Computed values

Calculations on cubic FeMoO₆Ra₂ in Fm-3m with DFT-r2SCAN yield an average volume per atom of 13.7 Å³ per atom.

In experiments on Zn (P63/mmc) at ambient pressure, the volume is 15.21 Å³/atom (diffraction). Calculations on hexagonal close-packed zinc (10 GPa) with DFT-PBEsol yield an average volume per atom of 12.8 Å³ per atom.

Calculations on tetragonal Al₅NbTaTi in P4/mmm with DFT-r2SCAN yield an average volume per atom of 16.1 Å³ per atom.

With DFT-r2SCAN, we obtain for CdGeN2 in Pca21 an average volume per atom of 13.1 Å³ per atom.